{"compound": "BaScTe3", "space_group": "Pnma", "method": "r2SCAN+rVV10", "average volume per atom [Å^3/atom]": 33.1}
{"compound": "LaY3O6", "space_group": "#206", "method": "HSE06", "average volume per atom [Å^3/atom]": 15.7}
{"compound": "Bi2FeO5", "space_group": "#2", "method": "r2SCAN+U+rVV10", "average volume per atom [Å^3/atom]": 13.2}
{"compound": "Pt7Pd", "space_group": "#225", "system": "under 3 GPa pressure", "method": "EAM (force field)", "average volume per atom [Å^3/atom]": 14.8}
{"compound": "Mg3MnAu6", "space_group": "P21/m", "method": "r2SCAN", "average volume per atom [Å^3/atom]": 17.3}
{"compound": "SrAgScF6", "space_group": "#163", "method": "r2SCAN", "average volume per atom [Å^3/atom]": 16.4}
{"compound": "cubic MgSiO3 perovskite", "method": "PBEsol", "average volume per atom [Å^3/atom]": 8.6, "experiment": "MgSiO3 (Pbca): volume 10.43 Å³/atom (diffraction)"}
{"compound": "YAu5", "space_group": "#216", "method": "HSEsol", "average volume per atom [Å^3/atom]": 18.9}
{"compound": "1T-LiTiS2", "space_group": "P-3m1", "method": "r2SCAN", "average volume per atom [Å^3/atom]": 16.1, "experiment": "volume 16.03 Å³/atom (diffraction)"}
{"compound": "YTiTaO6", "space_group": "#163", "method": "SOGGA11", "average volume per atom [Å^3/atom]": 13.0}
{"compound": "Ca3ZrO5", "space_group": "Pmc21", "system": "no spin", "method": "r2SCAN", "average volume per atom [Å^3/atom]": 13.6}
{"compound": "Rb4Au3Cd", "space_group": "#25", "method": "r2SCAN", "average volume per atom [Å^3/atom]": 38.3}
{"compound": "CaMoO3(SeO3)", "space_group": "#2", "method": "r2SCAN", "average volume per atom [Å^3/atom]": 13.3}
{"compound": "YLuAl2O6", "space_group": "#123", "method": "r2SCAN", "average volume per atom [Å^3/atom]": 9.9}
{"compound": "NiRuAl2", "space_group": "#225", "method": "r2SCAN", "average volume per atom [Å^3/atom]": 12.5}
{"compound": "TiSe5", "space_group": "#63", "system": "under 1 GPa pressure", "method": "rev-vdW-DF2", "average volume per atom [Å^3/atom]": 23.4}
{"compound": "Np2SbO2", "space_group": "I4/mmm", "method": "r2SCAN+rVV10", "average volume per atom [Å^3/atom]": 20.0}
{"compound": "Hf2MoRu", "space_group": "#123", "method": "r2SCAN", "average volume per atom [Å^3/atom]": 17.4}
{"compound": "Ga3AlN3Sb", "space_group": "#8", "method": "PBEsol", "average volume per atom [Å^3/atom]": 14.4}
{"compound": "VPt2Al3", "space_group": "#166", "method": "r2SCAN", "average volume per atom [Å^3/atom]": 15.8}
{"compound": "ordered Ba0.5Ca0.5SnO3", "space_group": "#123", "method": "rigid-ion Morse (force field)", "average volume per atom [Å^3/atom]": 13.5}
{"compound": "K4U3ZrS8", "space_group": "R-3m", "method": "r2SCAN+rVV10", "average volume per atom [Å^3/atom]": 25.4}
{"compound": "RbUI4", "space_group": "C2/m", "method": "r2SCAN+rVV10", "average volume per atom [Å^3/atom]": 47.5}
{"compound": "Ti3Ta2Nb2", "space_group": "#12", "method": "r2SCAN", "average volume per atom [Å^3/atom]": 17.8}